DFT results

compound; space group; case; method; remark; result; experimental value
Sc4CON2(100); I4/mmm; top layer Sc4CON2, then Sc4CON2; r2SCAN; -; "Δz of surface Sc (positive away from the slab center) -0.06 Å; Δz of surface N (positive away from the slab center) -0.06 Å; Δz of surface C (positive away from the slab center) -0.03 Å; Δz of surface O (positive away from the slab center) -0.07 Å"; -
amorphous Si66Ba34 oxide; -; -; r2SCAN+rVV10; a learned potential made the glass; "dielectric constant (electronic part) 2.61; εs 8.72"; -
Sr16Mn7RuMo8O48; P-1; -; r2SCAN+U; -; "shear modulus of elasticity 65 GPa; elastic modulus 169 GPa"; -
M-type terbium tantalate; -; -; r2SCAN; -; "bulk-to-shear modulus ratio 2.14; longitudinal acoustic velocity 5.46 km s⁻¹; transverse sound velocity 2.93 km s⁻¹; Debye sound velocity vD 3.27 km s⁻¹; Debye temperature 421 K; κ_min 1.2 W/m-K"; -
La2(C4O4)(SO4)2·4H2O; P21/c; -; r2SCAN+rVV10; -; "distance between the nearest hydrogen and oxygen atoms 0.97 Å; distance between the nearest carbon and oxygen atoms 1.25 Å; distance between the nearest sulfur and oxygen atoms 1.46 Å; distance between the nearest lanthanum and oxygen atoms 2.43 Å"; -
sulphur (S); C2/c; -; LDA; -; average volume per atom 22 Å³/atom; volume 24.55 Å³/atom (163 K, diffraction)
Ba2UO4; Pbam; -; r2SCAN+U shifted to the HSE06 gap; -; "calculated absorption onset energy minus bandgap 0.15 eV; photon energy at which the direct absorption coefficient reaches 10 μm⁻¹ 3.09 eV; optical absorption coefficient for vertical transitions at a wavelength of 589 nm 1.9 per μm; ideal solar cell efficiency for a 0.5 μm thick absorber with direct absorption only 21.4 %"; -
CsRb4CuO2Se; P4/mmm; -; r2SCAN+rVV10; -; "electron occupation of the 2p subshell per oxygen atom 5.3; centroid of the occupied O 2p PDOS (E_VBM = 0) -2.25 eV; electron occupation of the 4p subshell per selenium atom 5.3; centroid of the occupied Se 4p PDOS (E_VBM = 0) -1.50 eV"; -
molybdenum iron boride (Mo2FeB2); Immm; -; r2SCAN; -; "average QTAIM atomic volume of Mo 12.6 Å^3; average QTAIM atomic volume of Fe 9.9 Å^3; average QTAIM atomic volume of B 8.3 Å^3"; -
a-ZrO2–largely disordered Pb interface, with 7 O/nm² at the interface; -; -; r2SCAN with HSE06 band edges; "a learned potential made the glass; doubtful"; hole barrier height 3.113 eV; -
Sr2Rh4GaAs3; P-4m2; -; r2SCAN; -; "shear modulus of elasticity 44.6 GPa; elastic modulus 119 GPa; Poisson's ratio 0.34; ρ_calc 7.89 g/cm3; bulk modulus −V(∂P/∂V) 120 GPa; AU 0.23"; -
K2WBr4F2; C2/m; -; r2SCAN+U+rVV10; -; separation of the two highest valence bands in the VBM spin channel 0.53 eV; -
LaInOSe2; P4/nmm; -; r2SCAN shifted to the HSE06 gap; -; "index of refraction at 589 nm for light polarized perpendicular to the c-axis 2.96; refractive index n in the crystallographic c direction at λ = 589 nm 3.10"; -
MnFe3B4; Pmm2; -; PBEsol; -; "plasma frequency of the majority-spin carriers 2.4 eV; majority-spin electronic density of states N_↑(EF) 0.16 per eV per atom; electron-phonon coupling strength in the majority-spin channel 0.30; transport e-ph coupling strength of majority-spin electrons 0.30; ħω_p (minority spin) 2.8 eV; N(EF) for minority spin 0.38 per eV per atom"; -
YIn(PO4)2; I-4m2; -; r2SCAN; -; "refractive index for light polarized perpendicular to the c axis 1.761; nc 1.851"; -
CuHg2AlTe4; Pmn21; hole-type charge carriers; r2SCAN with spin–orbit coupling; The undoped crystal's own electrons and holes change the coefficient by 10 μV/K or more up to 10¹⁸ per cm³ at 600 K and up to 10¹⁹ at 900 K, and the second set's often at heavier doping and lower temperature too. Those values, of which some even have their sign reversed, hang on the gap, and on giving electrons and holes the same relaxation time. r2SCAN usually makes a gap too narrow. HSE06 gives these bands a gap of 0.80 eV; "thermopower at 900 K for a doping level of 1e+18 cm⁻³ -136 μV/K; thermopower at 900 K for a doping level of 1e+19 cm⁻³ 297 μV/K; thermopower at 900 K for a doping level of 1e+20 cm⁻³ 228 μV/K; thermopower at 900 K for a doping level of 1e+21 cm⁻³ 79 μV/K"; -
MgSnTe2; P3m1; -; PBEsol; -; "direction-averaged hole mass mh (harmonic mean) 0.585 mₑ; polycrystalline shear modulus in the Voigt-Reuss-Hill approximation 11.50 GPa; Hill-averaged Young's modulus 31.24 GPa; elastic constant C11 57.27 GPa; elastic constant C12 26.13 GPa"; -
F-43m GaSb(110) deposited on Fd-3m Bi2Sn2O7(110); -; -; r2SCAN+rVV10; -; "separation work 0.374 J/m²; minimum atom–atom distance between film and substrate 1.85 Å; interface dipole -0.0521 eV"; -
La2Cu3Ag; Fmmm; -; r2SCAN; -; (ρλ)_max (worst transport axis) 18.3 ×10⁻¹⁶ Ω m²; -
Sc6BCSn2; Fm-3m; -; PET-OMAD-S (machine-learned potential); -; average volume per atom 19 Å³/atom; -
C14H14N12O6Zn; P-1; -; r2SCAN+rVV10; -; bulk elastic modulus 19 GPa; -
Si(111)/NiSi2(111) heterointerface of type B with Ga atoms occupying Si sites; -; areal density 0.49 × 10¹⁴ cm⁻²; r2SCAN; "an idealized interface; this method failed its lab check"; "dopant segregation energy (interface minus Si bulk) -0.66 eV; E_seg (relative to bulk NiSi2) 0.46 eV; change in electron barrier height upon doping 0.01 eV"; -
Sm4Mo4O11; Pbam; -; HSE06; "In HSE06's run a moment on Mo fell from 1.31 to 0.00 μB. In many like cases that we examined, a state that kept its moment lay lower in HSE06, so this gap may be a higher state's, and far off; 4f levels left out"; calculated minimum direct band gap 0.71 eV; -
orthorhombic YF3; Pnma; -; G₀W₀@r2SCAN, before the exciton; -; calculated G₀W₀ quasiparticle gap (excitonic effects neglected) 12.26 eV; -
MgNi2As; Cmcm; -; r2SCAN; -; "3d-projected local density of states at the Fermi level per eV per nickel atom 0.53; 4s-projected local density of states at the Fermi level per eV per arsenic atom 0.034; 4p-projected local density of states at the Fermi level per eV per arsenic atom 0.42"; -
Mg2PuN3; Pnma; -; r2SCAN; -; "electron DOS effective mass 16 mₑ; conduction band effective density of states Nc at 300 K 1.5e+21 cm⁻³; CB1–CB2 separation within the CBM spin channel 0.00 eV; hole mass 2.5 mₑ; density of states effective mass of holes 3.5 mₑ; effective density of states for holes at T = 300 K 1.7e+20 cm⁻³"; -
CoRh2Ir2; Immm; -; r2SCAN; -; "electron occupation of the 3d subshell per cobalt atom 7.7; occupied Co 3d band centre relative to EF -2.68 eV; electron occupation of the 4d subshell per rhodium atom 8.2; occupied Rh 4d band centre relative to EF -3.28 eV; electron occupation of the 5d subshell per iridium atom 7.9; occupied Ir 5d band centre relative to EF -3.73 eV"; -
chalcopyrite InAlAs2; -; As_In, under the most favorable growth conditions for the defect; r2SCAN+rVV10 with HSE06 band edges; -; defect formation energy at mid-gap 1.36 eV; -
Ca3NiIn3Si2; P-62m; -; r2SCAN; -; "imaginary part of the interband dielectric function at 3 eV 17; imaginary part of the interband dielectric function at 5 eV 5.4"; -
Ga3AlSbAs3; P3m1; -; PBEsol; -; average volume per atom 24 Å³/atom; -
Mg2TaN3; Cmcm; -; r2SCAN; -; "shear modulus of elasticity 81 GPa; elastic modulus 207 GPa"; -
Cs2CoI5; I4mm; -; r2SCAN+U+rVV10 shifted to the HSE06 gap; -; "refractive index n (λ → ∞) 3.32; optical permittivity ε_opt 11.1; real refractive index (589 nm) 1.80; optical birefringence (λ → ∞) 1.296; birefringence at a wavelength of 589 nm 0.042; photon energy at which the direct absorption coefficient reaches 1 μm⁻¹ 0.46 eV"; -